DFT results

crystal & space group & case & functional & result & measured \\
\hline
Ta2CSi & R-3m & - & PET-OMAD-S (machine-learned potential) & lowest optical phonon at the zone centre (negative if imaginary) 108.9 cm⁻¹ & - \\
wurtzite BeSe & P6_3mc & - & r2SCAN & formation energy -0.93 eV/atom & - \\
RuSnTh & Pnma & - & r2SCAN & spin polarisation of the current, negative for the minority spin 0.0 %; lowest plasma frequency of any direction 1.48 eV; highest plasma frequency of any direction 2.21 eV; resistivity times mean free path 45.7 10⁻¹⁶ Ω m²; resistivity times mean free path, along the best axis 30.1 10⁻¹⁶ Ω m²; resistivity times mean free path, along the worst axis 61.8 10⁻¹⁶ Ω m² & - \\
H6Mg2Mn & I4/mmm & - & r2SCAN & density 2.68 g/cm³; energy above competing phases 35 meV/atom; cohesive energy 2.50 eV/atom; states at Fermi level 0.23 per eV per atom & - \\
rutile GeO2 & - & - & GW (G₀W₀@PBE) & calculated band gap 3.63 eV & band gap = 4.6 eV (rutile, single crystal, spectroscopic ellipsometry) \\
As2BaLi2Zn & P2_1/c & - & the Wannier-Mott model (on r2SCAN's masses and permittivity) & radius of the exciton by the Wannier-Mott model 30.5 Å; binding energy of the exciton by the Wannier-Mott model 0.024 eV & - \\
LuNi2 Laves phase & - & - & r2SCAN & calculated band gap 0.00 eV & - \\
cubic BH4K & F-43m & - & r2SCAN+rVV10 & calculated least direct gap 6.67 eV & - \\
N2TaTi & P-6m2 & - & PET-OMat-S (machine-learned potential) & lowest optical phonon at the zone centre (negative if imaginary) 175.3 cm⁻¹ & - \\
BiSbSeTe2 & P2_1/m & sheet, 3-layer stack & MACE-MPA-0+D3(BJ) (machine-learned potential) & cleavage energy 0.45 J/m2 & - \\
OsS2 & P4_2/mnm & - & PBEsol & lowest optical phonon at the zone centre (negative if imaginary) 44.37 cm⁻¹ & - \\
B2NP & P3m1 & - & LDA & volume 8.5 Å³/atom & - \\
beta-V2N & P-31m & - & PBE & density 6.12 g/cm³; cohesive energy 6.32 eV/atom; states at Fermi level 0.56 per eV per atom & density = 5.99 g/cm³ \\
Hf3SiO8 & I-42m & - & PBEsol & density 9.229 g/cm³; mean distance to the nearest neighbour 1.879 Å; lattice constant a 4.912 Å; lattice constant c 10.31 Å; mean distance from the Si site to its 4 nearest neighbours 1.673 Å & - \\
ordered Mg0.5Zn0.5S & P-4m2 & - & PET-MAD-S 1.6 (machine-learned potential) & mean lattice thermal conductivity at 300 K 21.78 W/(m K); lattice thermal conductivity across the c axis at 300 K 24.43 W/(m K); lattice thermal conductivity along the c axis at 300 K 16.50 W/(m K); mean lattice thermal conductivity at 300 K with a single isotope of each element 23.07 W/(m K) & - \\
NaS4TaW & Pmma & - & r2SCAN & bulk modulus 62 GPa & - \\